Calculated properties

scandium nickel silicide (Sc2Ni3Si) in P63/mmc by PBEsol+DMFT => Sommerfeld parameter γ 8.670 mJ/(mol K²)
intermetallic Co3GaAl3 in R-3m by PBEsol+DMFT => Sommerfeld parameter γ 21.308 mJ/(mol K²)
intermetallic MgCoIrSn in F-43m, (110) in-plane biaxial strain of +3%, no out-of-plane cell relaxation by PBEsol+DMFT => Sommerfeld parameter γ 14.840 mJ/(mol K²)
Ba2IrCuO6 in I4/m, +2% biaxial strain in the (100) plane by PBEsol+DMFT => Sommerfeld parameter γ 37.16 mJ/(mol K²)
intermetallic NbW6Al in P4/mmm, +0.8% equibiaxial strain in (001) by PBEsol+DMFT => Sommerfeld parameter γ 15.568 mJ/(mol K²)
intermetallic ScHfRu2 in Immm by PBEsol+DMFT => Sommerfeld parameter γ 4.416 mJ/(mol K²)
Mo2PtTe3Se3 in R3 by PBEsol+DMFT => Sommerfeld parameter γ 29.736 mJ/(mol K²)
Fe2BC in P-6m2 by PBEsol+DMFT => Sommerfeld parameter γ 9.292 mJ/(mol K²)
intermetallic Mn3FeV2Al2 in Fmmm by PBEsol+DMFT => Sommerfeld parameter γ 42.104 mJ/(mol K²)
intermetallic Ti2Rh in I4/mmm by PBEsol+DMFT => Sommerfeld parameter γ 3.486 mJ/(mol K²) [experimental value: Ti2Rh (phase not stated): Sommerfeld coefficient = 4.74 mJ/(mol K²) (low-temperature specific heat)]
Fe5Al4Si in P4/mmm, +3% biaxial strain in the (110) plane by PBEsol+DMFT => Sommerfeld parameter γ 52.16 mJ/(mol K²)
VIr2 in I41/amd, (001) surface, 5.8 Å film by PBEsol+DMFT => Sommerfeld parameter γ 13.698 mJ/(mol K²)
intermetallic TaRuCu2 in I4/mmm by PBEsol+DMFT => Sommerfeld parameter γ 4.300 mJ/(mol K²)
cesium vanadium selenide (CsVSe3) in C2221 by PBEsol+DMFT => Sommerfeld parameter γ 3.045 mJ/(mol K²)
intermetallic Mn3Co2 in C2/c by PBEsol+DMFT => Sommerfeld parameter γ 25.970 mJ/(mol K²)
intermetallic BaNiSn3 in I4mm, -1% equibiaxial strain in (001) by PBEsol+DMFT => Sommerfeld parameter γ 4.460 mJ/(mol K²)
Cr3Si-type V3Ge, under +3.6% shear between [001] and [110] by PBEsol+DMFT => Sommerfeld parameter γ 22.996 mJ/(mol K²) [experimental value: V3Ge (Pm-3n): Sommerfeld coefficient = 32.32 mJ/(mol K²) (by relaxation calorimetry, on a polycrystal)]
Ti3VAl2N2 in P-3m1 by PBEsol+DMFT => Sommerfeld parameter γ 11.376 mJ/(mol K²)
intermetallic Ru2Pt4CoCu in C222 by PBEsol+DMFT => Sommerfeld parameter γ 31.656 mJ/(mol K²)
magnesium vanadium tantalum nitride (Mg2VTaN4) in P2/m by PBEsol+DMFT => Sommerfeld parameter γ 44.296 mJ/(mol K²)
CsCl-type CoSi, [111] axis strained uniaxially by -0.5% by PBEsol+DMFT => Sommerfeld parameter γ 6.482 mJ/(mol K²) [experimental value: unstrained CoSi (P213): Sommerfeld coefficient = 1.3 mJ/(mol K²)]
rutile RuO2 by PBEsol+DMFT => Sommerfeld parameter γ 14.316 mJ/(mol K²) [experimental value: Sommerfeld coefficient = 5.13 mJ/(mol K²) (from 1.1 to 10 K, from the heat capacity, on a single crystal)]
TiNb3SSe7 in Pm by PBEsol+DMFT => Sommerfeld parameter γ 34.99 mJ/(mol K²)
manganese silicide (MnSi2) in I4/mmm, (001) facet, 14.6 Å thick by PBEsol+DMFT => Sommerfeld parameter γ 21.195 mJ/(mol K²)